DFT results

[DFT-r2SCAN] BaPbMo₂O₈ (I4̄, no. 82): formation energy = -2.41 eV per atom
[DFT-r2SCAN] BaVS₃ (Cc, no. 9): formation energy = -1.67 eV per atom
[DFT-r2SCAN] Ca₂AgAu₄Sn₃ (P4̄m2, no. 115): formation energy = -0.47 eV per atom
[WC] Rb₂TaSBr₅ (I4mm, no. 107) (remark: doubtful: it includes the strain energy of another functional's geometry): formation energy = -1.42 eV per atom
[DFT-HSE06] IrGa (R3̄m, no. 166) (remark: doubtful: it includes the strain energy of another functional's geometry): formation energy = -0.39 eV per atom; vs experimental value: IrGa (Pm-3m): formation enthalpy = -86.6 kJ/mol (298 K, direct synthesis calorimetry)
[DFT-r2SCAN] Ti2SnN (P63/mmc): formation energy = -1.16 eV per atom
[DFT-r2SCAN] Cr₂SiB₂ (P4̄m2, no. 115): formation energy = -0.29 eV per atom
[DFT-HSE06] majindeite (Mg₂Mo₃O₈) (remark: doubtful: a label or description may not fit the structure that was computed): formation energy = -2.20 eV per atom
[DFT-r2SCAN] V6Mo3Cr (P21/m): formation energy = -0.06 eV per atom
[DFT-r2SCAN] Hf₂Se (P6₃/mmc, no. 194): formation energy = -0.93 eV per atom
[vdW-DF3-opt2] LiNdTe₅Se (Pmmn, no. 59): formation energy = -0.73 eV per atom
[DFT-PBEsol] Hf₃Al (Pmmn, no. 59): formation energy = -0.22 eV per atom
[rev-vdW-DF2] Zr₂As (I4/mmm, no. 139) (remark: doubtful: it includes the strain energy of another functional's geometry): formation energy = -0.93 eV per atom
[DFT-HSE06] CuAuS (Cmcm, no. 63): formation energy = -0.21 eV per atom
[SevenNet-l3i5 (machine-learned potential)] BaHN (I4mm, no. 107): formation energy = -0.62 eV per atom; vs experimental value: BaHN (Fm-3m): formation enthalpy = -225 kJ/mol (298 K)
[DFT-HSE06] ZrAu₂Zn (P4/mmm, no. 123) (remark: doubtful: it includes the strain energy of another functional's geometry): formation energy = -0.42 eV per atom
[DFT (LDA)] Cu₂ZnI₄ (P4̄2m, no. 111): formation energy = -0.61 eV per atom
[r2SCAN+rVV10] LiCdCl₃ (P2₁/m, no. 11): formation energy = -1.69 eV per atom
[DFT-r2SCAN] Sc₆Ta₃C₆S₂Br (P6₃/mmc, no. 194), spin polarization neglected: formation energy = -1.23 eV per atom
[DFT-r2SCAN] Cu₂Cd₀.₅Mg₀.₅SiSe₄ (Pmn2₁, no. 31), substitutionally disordered alloy: formation energy = -0.56 eV per atom
[DFT-r2SCAN] Ti₄AlGeN₂ (P6̄m2, no. 187): formation energy = -1.29 eV per atom
[DFT-r2SCAN] NiPtO₃ (R3c, no. 161): formation energy = -0.83 eV per atom
[PET-MAD-S 1.6 (machine-learned potential)] KLiBe₂Sb₂ (P3̄m1, no. 164): formation energy = -0.33 eV per atom
[r2SCAN+D4] Yb2Ti2O7 (Fd-3m): formation energy = -3.50 eV per atom